DFT-r2SCAN gives the (11-24) surface of ScNi4Si (P63/mmc) (no spin) a surface formation energy of 2.03 J/m2.
DFT-HSE06 predicts that ScAgHfS4 (Imma) has a theoretical VBM–CBM gap of 1.58 eV.
DFT-r2SCAN gives Ca2Rh4PdSb3 (P-4m2) a heat of formation of -0.69 eV per atom.
DFT-PBEsol predicts that enargite-type Cu₃SbS₄ has a cell volume per atom of 19.0 Å3/atom. Experiment gives Cu3SbS4 (I-42m) a volume of 19.49 Å³/atom (diffraction).
DFT-r2SCAN gives a dilute O solute on B's site in Mg2CoRh5B2 (P4/mbm) a heat of solution ΔH_sol at the solubility limit of 4.72 eV and a volume change of 3.0 Å³ per solute atom.
DFT-HSE06 predicts that ScSiTe₃ (P3̄1m, #162) has a theoretical VBM–CBM gap of 1.24 eV.
DFT-r2SCAN gives SrRh₂Zn₅ (Immm, #71) a maximum ρλ over the transport axes of 18.7 ×10⁻¹⁶ Ω m².
DFT-PBEsol predicts that RbSr₂Ca₃ (P4/mmm, #123) has a lowest zone-center optical phonon frequency (negative if imaginary) of 33.41 cm^-1, a phonon-limited basal-plane resistivity at room temperature of 18.64 μΩ cm, a ρ_ph(300 K) along c of 34.13 μΩ cm, a λ_e-ph of 0.125 and an electronic mean free path ℓ at room temperature of 14.11 nm.
DFT-r2SCAN gives FeNiPd₄ (Cmmm, #65) (remark: metallic, and in good metals electrons carry most of the heat) a K/G of 2.63, a speed of longitudinal sound waves of 5.08 km/s, a shear wave velocity of 2.55 km/s, a v_m of 2.86 km/s, a Debye temperature (Θ_D) of 355 K and a κ_min of 0.98 W m-1 K-1.
rVV10 gives Se₄O₉ (R3̄, #148) (-1% biaxial strain in the (0001) plane) a lowest zone-center optical phonon frequency (negative if imaginary) of 54.21 cm^-1.
r2SCAN+U gives Li₃Ca₂MoO₆ (C2/m, #12) a hole effective mass along a direction 3° from [101] of 23 mₑ and a m_h* (∥ b) of 47 mₑ.
DFT-r2SCAN predicts that Mg3ZnO4 (Cm) has a frequency of the highest phonon mode of 702 cm^-1, a frequency of the highest longitudinal optical (LO) mode at the Γ point of 702 cm^-1, a phonon band centre of 384 cm^-1, a Debye temperature θ_D from the average phonon frequency of 737 K, a largest phonon DOS gap of 0 cm^-1 and an E_ZPE of 71.5 meV atom⁻¹.
r2SCAN+rVV10 predicts that Y₂HfS₅ (Cmcm, #63) has an electron band mass of 0.66 mₑ.
r2SCAN+rVV10 gives Ca₂LaIr (Cmcm, #63) a zz component of the Ca electric-field-gradient tensor in its principal axis system of 0.79 ×10²¹ V/m², an asymmetry parameter η of the Ca EFG tensor of 0.54, an absolute value of the nuclear quadrupole coupling constant of calcium of 0.784 MHz and a highest nuclear quadrupole resonance frequency of calcium of 0.163 MHz.
r2SCAN+rVV10 predicts that Tl₉GdTe₆ (I4/m, #87) has a zz component of the Gd electric-field-gradient tensor in its principal axis system of -6.09 ×10²¹ V/m², an asymmetry parameter η of the Gd EFG tensor of 0.00, an absolute value of the nuclear quadrupole coupling constant of gadolinium of 187 MHz and a highest nuclear quadrupole resonance frequency of gadolinium of 93.5 MHz.
DFT-HSE06 gives LiLuF₄ (I4₁/a, #88) a theoretical VBM–CBM gap of 10.07 eV. When LiLuF4 (I41/a) is measured, the band gap is 11.0 eV (scheelite).
SevenNet-l3i5 (machine-learned potential) predicts that Rb₅NaO₂Te (P4/mmm, #123) has a compression modulus of 16 GPa.
r2SCAN+rVV10 gives Cs₄AgI₃ (Cmmm, #65) a Cs–Ag nearest-neighbor distance of 3.78 Å and a Cs–I nearest-neighbor distance of 3.82 Å.
DFT-r2SCAN gives Hf2Ta2Ru (I4/mmm) a real part ε_1 of the complex permittivity for 633 nm light of 4.0 and an imaginary part of the dielectric constant at a wavelength of 633 nm of 20.
DFT-r2SCAN gives Sr₃Ag₂Fe₂O₅Se₂ (I4/mmm, #139) a square root of the c-axis mean-square displacement (MSD) of Ag at 298 K of 0.153 Å, a root-mean-square displacement of silver perpendicular to the c axis at 298 K of 0.157 Å, a square root of the c-axis mean-square displacement (MSD) of Sr at 298 K of 0.102 Å, a root-mean-square displacement of strontium perpendicular to the c axis at 298 K of 0.092 Å, a square root of the c-axis mean-square displacement (MSD) of Fe at 298 K of 0.071 Å and a root-mean-square displacement of iron perpendicular to the c axis at 298 K of 0.075 Å.
r2SCAN with HSE06 band edges gives Si vacancy in Na2CaZrSi2O7F2 (P21/c) (site 4e at 0.35 0.62 0.83, in the growth that favours it most) (remark: further charges may be stable) a formation energy with the Fermi level at midgap of 5.09 eV.
r2SCAN+U gives Sr₂CoO₂Cl₂ (I4/mmm, #139) (at 300 K) a median speed of heat-carrying phonons along the highest-κ direction of 2.3 km/s and a median lifetime of heat-carrying phonons along the direction of highest thermal conductivity of 5.9 ps.
DFT-HSE06 predicts that HfPdGe₂ (P4/mmm, #123) (remark: without LO-TO splitting) has a highest-frequency Γ mode without LO–TO splitting of 210 cm^-1.
optB88-vdW gives Ca₅MgTe₆ (P31m, #157) (remark: doubtful: it includes the strain energy of another functional's geometry) a mixing enthalpy with respect to P63mc MgTe and P63mc CaTe of 24.93 meV atom⁻¹.